Calculated properties

| compound | space group | system | functional | remark | result | measured |
|---|---|---|---|---|---|---|
| triclinic Ag1 F6 Pt1 | P-1, no. 2 | (10-1) face, top layer half a plane of F, then F, from the bulk band edges | r2SCAN meta-GGA | - | valence band maximum below the vacuum level 8.38 eV | - |
| orthorhombic Fe5 Rh6 Zn1 | Immm, no. 71 | - | r2SCAN meta-GGA | - | E_f -0.30 eV per atom | - |
| GaAlBAs3 | Imm2 | - | r2SCAN meta-GGA | - | min. optical phonon freq. at Γ (imag. as negative) 85.19 cm⁻¹; direction-averaged lattice contribution to the thermal conductivity at 300 K 34.40 W m-1 K-1; orientation-averaged phonon thermal conductivity at 300 K for isotopically pure material 35.16 W m-1 K-1 | - |
| Zn3Ni13O16 | Im-3m | - | r²SCAN+U | - | magnetic moment per atom 0.00 Bohr magnetons per atom | - |
| monoclinic Ni5 O8 | C2/m, no. 12 | at 600 K | r²SCAN+U | - | single-grain lattice thermal conductivity κ_l (a axis, 100 nm grain) 5.2 W m-1 K-1; intragrain lattice thermal conductivity along b for a grain size of 100 nm 13 W m-1 K-1; κ_L along c in a single 100 nm grain 12 W m-1 K-1 | - |
| triclinic C8H9CuN5O3S | P-1, no. 2 | - | r²SCAN+rVV10 | - | principal EFG component V_zz at the Cu site -6.98 ×10²¹ V/m²; Cu quadrupolar asymmetry parameter η_Q 0.34; magnitude of e²qQ/h at the Cu site 37.2 MHz; highest-frequency Cu NQR line 18.9 MHz; principal EFG component V_zz at the S site 18.5 ×10²¹ V/m²; S quadrupolar asymmetry parameter η_Q 0.15 | - |
| Rh(001) in contact with CaWO4(001) | - | - | r²SCAN+rVV10 | this method failed a lab check: a work of adhesion's change between two substrates | W_sep 1.01 J m⁻²; metal–substrate work of adhesion W_a (not exceeding 2σ_metal) 1.01 J m⁻²; contact angle (CA) 132 deg | - |
| monoclinic Bi4 Mn2 Nb4 O23 Sr4 | C2/m, no. 12 | - | r²SCAN+U | - | V/N 13.4 Å³ per atom | - |
| Ni3Au2In2 | R-3m | - | r2SCAN meta-GGA | - | imaginary part of the interband dielectric function at 0.5 eV 57; imaginary part of the interband dielectric function at 0.75 eV 26; imaginary part of the interband dielectric function at 1 eV 23; imaginary part of the interband dielectric function at 1.25 eV 19; imaginary part of the interband dielectric function at 1.5 eV 16; imaginary part of the interband dielectric function at 2 eV 11 | - |
| monoclinic lithium aluminium amide (LiAl(NH2)4) | P21/c, no. 14 | substitutional silicon on the aluminum site, in equilibrium with the phases into which the crystal would decompose | r²SCAN+rVV10 with HSE06 band edges | further charges may be stable | defect formation energy ΔH_D,q (q = +1, E_F = E_V) -2.36 eV; defect formation energy ΔH_D,q (q = -1, E_F = E_V) 7.53 eV | - |
| orthorhombic O8 Ti3 V1 | C222, no. 21 | -0.75% biaxial strain in the (100) plane | r2SCAN meta-GGA | doubtful: the cells may be in different spin or electronic states, so their differences needn't come from the stated change | minimum first-shell distance around O 1.912 Å | - |
| rhombohedral Ag6 F8 Mg1 | R-3, no. 148 | - | r²SCAN + SOC | The undoped crystal's own electrons and holes change the coefficient by 10 μV/K or more up to 10¹⁸ per cm³ at 600 K and up to 10²⁰ at 900 K, and the second set's often at heavier doping and lower temperature too. Those values, of which some even have their sign reversed, hang on the gap, and on giving electrons and holes the same relaxation time. r2SCAN usually makes a gap too narrow. HSE06 gives these bands a gap of 2.28 eV; The holes are so heavy that they may hop rather than move in bands, which the calculation assumes | 600 K intrinsic carrier concentration 3.8e+16 cm⁻³; 900 K intrinsic carrier concentration 1.5e+18 cm⁻³ | - |
| Zr0.625Hf0.375O2 | P21/c, no. 14 | disordered solid solution | r2SCAN meta-GGA | - | V/N 11.7 Å³ per atom | - |
| monoclinic F6 K2 Na1 Pu1 | P21/c, no. 14 | - | r2SCAN meta-GGA | - | magnetic moment per atom 0.50 Bohr magnetons per atom | - |
| orthorhombic Fe1 Ge1 Mn1 | Pnma, no. 62 | - | r²SCAN + SOC | - | magnetic anisotropy constant K 0.72 MJ/m³; magnetocrystalline anisotropy energy 0.087 meV per magnetic atom; μ₀H_a 1.1 T; dimensionless magnetic hardness (κ) 0.59; theoretical limit of the magnetic energy product (BH)_max 517 kJ/m³; magnetization due to electron spin 1.61 T | - |
| monoclinic Cs1 Li2 Rb1 S4 Zn2 | C2, no. 5 | - | PET-OMat-S (machine-learned potential) | - | V/N 23.5 Å³ per atom | - |
| Mg3MnO4 | I4/mmm | (100) surface, 10.6 Å film | HSE06 hybrid DFT | not the ground state | surface formation energy 0.84 J m⁻² | - |
| cubic Au1 In1 Y2 | Fm-3m, no. 225 | - | r2SCAN meta-GGA | - | computed energy gap 0.00 eV | - |
| orthorhombic Br4 Cs1 Fe1 | Pnma, no. 62 | - | r²SCAN+U+rVV10 | - | E_f -1.18 eV per atom | - |
| BiB2O4F | P32 | electrons | r²SCAN + SOC | - | peak τ-scaled power factor σS²/τ at 300 K 6.6 ×10¹⁰ W/(m K² s); peak τ-scaled power factor σS²/τ at 600 K 7.7 ×10¹⁰ W/(m K² s); peak τ-scaled power factor σS²/τ at 900 K 8.2 ×10¹⁰ W/(m K² s) | - |
| film of Cmce Ga(001) on I41/a CaZnF4(001) | - | - | r²SCAN+rVV10 | - | minimum atom–atom distance between film and substrate 2.34 Å; interface dipole 0.32 eV | - |
| orthorhombic Bi1 In1 La2 O7 | Imma, no. 74 | - | r²SCAN + SOC | - | intrinsic electrical conductivity divided by the relaxation time at 900 K 0.0010 ×10¹⁸ per Ω m s | - |
| trigonal Ag4 In3 Na2 | P-3m1, no. 164 | (10-10) face | r2SCAN meta-GGA | - | surface formation energy 0.47 J m⁻² | - |
| monoclinic C2 O6 Tl1 Y1 | C2/c, no. 15 | - | r2SCAN meta-GGA | - | first-neighbor distance r(C–O) 1.26 Å; first-neighbor distance r(Y–O) 2.28 Å; first-neighbor distance r(Tl–O) 2.84 Å | - |
| K3GaTe3 | P21/c | - | r2SCAN meta-GGA | - | magnetic moment per atom 0.00 Bohr magnetons per atom | - |
| Ir4Si9 | I4/m | - | r2SCAN meta-GGA | - | E_f -0.48 eV per atom | - |
| BaV2SbO8 | P-3 | - | HSE06 hybrid DFT | - | maximum magnitude of the atomic-sphere moment μ(V) 0.21 Bohr magnetons; maximum magnitude of the atomic-sphere moment μ(Sb) 0.11 Bohr magnetons | - |
| monoclinic Sc2 Ti1 | C2/m, no. 12 | - | r2SCAN meta-GGA | - | magnetic moment per atom 0.00 Bohr magnetons per atom | - |
| elpasolite cesium silver bismuth chloride | - | - | HSE06@PBE | - | computed energy gap 2.76 eV | band gap = 2.77 eV (cubic double perovskite, powder, optical absorption) |
| tetragonal La1 Nb1 Si1 | P4/nmm, no. 129 | - | r2SCAN meta-GGA | - | log-log slope of magnetic moment versus volume 1.76; bulk modulus of elasticity 66.7 GPa | - |
| tetragonal Ba1 Hf1 N2 | I-42d, no. 122 | - | HSE06 hybrid DFT | - | computed energy gap 3.10 eV | Ba1 Hf1 N2 (P4/nmm): band gap = 2.17 eV (polycrystal, optical absorption edge) |
| hexagonal molybdenum ditelluride (MoTe2) | P-6m2, no. 187 | - | r²SCAN+rVV10 and r²SCAN | - | wavenumber of the most intense infrared band 238 cm⁻¹; band strength A of the most intense IR absorption 225 km/mol; total IR intensity 291 km/mol; maximum polar LO phonon wavenumber 294 cm⁻¹ | - |